La5Lu3O12 (Pm) was studied in MACE-MPA-0+D3(BJ) (machine-learned potential), where its ω_max(Γ) of the simulation cell equals 562.0 1/cm.

Fe(In) in chalcopyrite copper indium telluride (1/8 substitution) was studied in r2SCAN+rVV10, where its substitutional energy equals 1.3 eV.

Mobile holes (h⁺) in yttrium bismuth oxide (YBiO₃) (Pnma, #62) was studied in r2SCAN + SOC, where its thermoelectric power (TEP) at 900 K with doping of 1e+18 per cubic centimetre equals 712 μV/K, its thermoelectric power (TEP) at 900 K with doping of 1e+19 per cubic centimetre equals 514 μV/K, its thermoelectric power (TEP) at 900 K with doping of 1e+20 per cubic centimetre equals 319 μV/K and its thermoelectric power (TEP) at 900 K with doping of 1e+21 per cubic centimetre equals 145 μV/K.

CuGa2Te4 (I-42m) was studied in r2SCAN+rVV10, where its calculated band gap equals 0.0 eV.

Within r2SCAN+rVV10 with HSE06 band edges, the Fm-3m BaF₂ (111)/Fm-3m SrCl₂ (111) interface is found to have a valence band offset ΔEv (positive if lower in the substrate) of -2.07 eV and a conduction band offset ΔEc (positive if lower in the substrate) of 0.118 eV.

Im-3m Fe(110) on I-42m Zr3GeO8(103) was studied in r2SCAN+rVV10 with HSE06 band edges (remark: this method failed a lab check: a barrier's change between two metals on one substrate), where its Schottky barrier Φn equals 1.50 eV and its Schottky barrier Φp equals 4.21 eV.

Within r2SCAN meta-GGA, Nd2TiO5 (Pnma) (at 300 K) is found to have a lattice thermal conductivity along the a axis of 4.5 W/(m·K), a lattice thermal conductivity along [010] of 8.4 W/(m·K) and a LTC along the c-axis of 4.0 W/(m·K).

magnesium tin iodide (MgSnI₄) (P-3m1, #164) was studied in r2SCAN meta-GGA, where its G-modulus equals 6 GPa and its elastic modulus (E) equals 14 GPa.

yellow-phase cesium lead iodide was studied in r2SCAN+rVV10 shifted to the HSE06 gap, where its index of refraction along a at a wavelength of 589 nm equals 2.30, its index of refraction along b at a wavelength of 589 nm equals 2.37 and its nc(589 nm) equals 2.32. Measurements on CsPbI3 (phase not stated) find a refractive index of 2.46 (at 435 nm).

the Sc-Pd-Ga compound Sc₅Pd₆Ga (Immm, #71) was studied in r2SCAN meta-GGA, where its mean Sc Bader volume equals 10.6 Å3, its mean Pd Bader volume equals 23.0 Å3 and its mean Ga Bader volume equals 16.2 Å3.

Within PET-MAD-S 1.6 (machine-learned potential), lead cadmium tin selenide (Pb₂CdSnSe₄) (Cmmm, #65) is found to have a Hill-averaged shear modulus GH of 23.79 GPa, a Young's modulus E in the Hill approximation of 61.79 GPa, a Poisson's ratio νH in the Hill approximation of 0.299, a longitudinal sound velocity vl (polycrystalline) of 3.377 km s⁻¹, a polycrystalline transverse sound velocity of 1.810 km s⁻¹ and an elastic Debye temperature θD of 199.4 K.

Within GLLB-SC, gallium dibromide (GaBr₂) (C2/m, #12) is found to have a calculated band gap of 4.0 eV.

Within r2SCAN+rVV10, Ga1 P1 Se4 (I-4, #82) is found to have a K/μ of 1.56, a longitudinal wave speed cL of 3.28 km s⁻¹, a transverse speed of sound of 1.93 km s⁻¹, an average elastic wave velocity vm of 2.14 km s⁻¹, a Debye temp. of 216 K and a minimum phonon thermal conductivity of 0.46 W/(m·K).

Within r2SCAN meta-GGA, Cr1 Hg3 O4 S2 (P2₁/c, #14) is found to have a hull distance of 183 meV per atom, a cohesive energy (E_coh) of 3.17 eV atom⁻¹, a crystallographic density Dx of 6.93 g/cc and a ΔHf (incl. SOC) of -0.960 eV atom⁻¹. In experiments on it, the density is 7.14 g/cm³ (edoylerite, monoclinic, calculated from X-ray cell).

the Ag-Au-Zn compound Ag₄Au₇Zn (P-1, #2) was studied in r2SCAN meta-GGA, where its density of states at the Fermi level equals 0.27 per eV per atom.

benitoite-type BaTiGe₃O₉ was studied in r2SCAN meta-GGA, where its bulk modulus K equals 105 GPa.

Within r2SCAN with HSE06 band edges, Zr(Lu) in M'-lutetium tantalate (optimal growth conditions for forming the defect) is found to have a formation energy for EF in the middle of the band gap of -1.23 eV.

Tm on Cu's site in Cu2MoS4 (P-42m) was studied in HSE06 hybrid DFT (remark: further charges may be stable; 4f levels left out), where its (+2/+1) thermodynamic transition level above the valence band edge equals 0.52 eV, its (+2/+1) thermodynamic transition level below the conduction band edge equals 1.31 eV, its (+1/0) thermodynamic transition level above the valence band edge equals 1.41 eV and its donor ionization energy (+1/0) equals 0.41 eV.

Imma Ca₃GeO (011) deposited on P6₃/mmc MoSe₂ (0001), lattice match 2 was studied in r2SCAN+rVV10, where its work of separation equals 0.682 J m-2, its smallest cross-interface atomic separation equals 2.77 angstrom and its interface dipole potential step ΔV equals -0.872 eV.

Ba2 O28 S8 Si1 (P2₁/c, #14) was studied in r2SCAN meta-GGA, where its mean Ba Bader volume equals 24.3 Å3, its mean Si Bader volume equals 2.5 Å3, its mean S Bader volume equals 3.8 Å3 and its mean O Bader volume equals 16.5 Å3.

Within BLYP, Ba2YCu3O7 (Pmmm) is found to have an E_form of -1.9 eV atom⁻¹. In the lab, Ba2YCu3O7 (Pmmm) shows a formation enthalpy of -2660 kJ/mol (solution calorimetry).

Within HISS+SOC, Al1 As6 In6 Sb1 (R3m, #160) (at a pressure of 1 GPa) is found to have a cell volume per atom of 27 A^3/atom.

Within r2SCAN+U+rVV10, cesium gallium titanium chloride (Cs₂GaTiCl₆) (Immm, #71) is found to have an E_form of -1.9 eV atom⁻¹.

Within r2SCAN+rVV10, Ni2(m-dobdc) (C₈H₂Ni₂O₆) is found to have a bulk modulus K of 19 GPa.

the V-Ru-Ir compound V₂RuIr (Cmcm, #63) was studied in r2SCAN meta-GGA, where its Fermi-level density of states g(EF) in the presence of SOC equals 0.47 per eV per atom and its cohesive energy per atom with spin-orbit coupling (SOC) equals 5.91 eV atom⁻¹.

Within HSE06 hybrid DFT, zinc metaborate (ZnB₂O₄) (I-4, #82) (temperature: 300) is found to have a phonon thermal conductivity along c at 300 K from Boltzmann transport calculations with the HSE06 hybrid functional of 29.41 W/(m·K).

Within r2SCAN meta-GGA, the Li-Ca-Mg compound Li₂CaMg₁₀ (Fmmm, #69) is found to have an optical dielectric constant (real part, 633 nm) of -21 and an optical dielectric constant (imaginary part, 633 nm) of 12.

the Y-Sc-In compound YScIn₂ (P4/mmm, #123) was studied in r2SCAN meta-GGA, where its unscreened Drude plasma energy equals 3.91 eV, its smallest principal value of unscreened ħω_p equals 3.52 eV, its ħω of the lowest plasmon equals 12.65 eV, its αs (opaque sample) equals 46 %, its visible light transmittance of a 10 nm film equals 24 % and its spectral extent of optical hyperbolicity equals 0.00 eV.

Within DD-RSH-CAM, Pb(Bi) in Bi6 Hf1 O16 P2 (C2, #5) (on the 4c site with fractional coordinates (0.01, 0, 0.35)) is found to have a (+1/-1) thermodynamic transition level above the valence band edge of 1.32 eV and a (+1/-1) thermodynamic transition level below the conduction band edge of 3.65 eV.

the Cu-Sn compound Cu₃Sn (I4/mmm, #139) was studied in MACE-MPA-0 (machine-learned potential), where its lowest optical-branch frequency at the BZ center (negative for an imaginary mode) equals 103.1 1/cm.

the Mg-Ta-In compound Mg₂TaIn (P4/mmm, #123) was studied in DFT (PBEsol), where its cell volume per atom equals 19 A^3/atom.

Br2 Cl2 H2 (P-1, #2) was studied in r2SCAN+rVV10, where its electron effective mass at 26° from the normal to the ac plane equals 0.83 m_e, its electron eff. mass (22° off the (100) normal) equals 9.9 m_e and its effective electron mass at 13° to the c direction equals 28 m_e.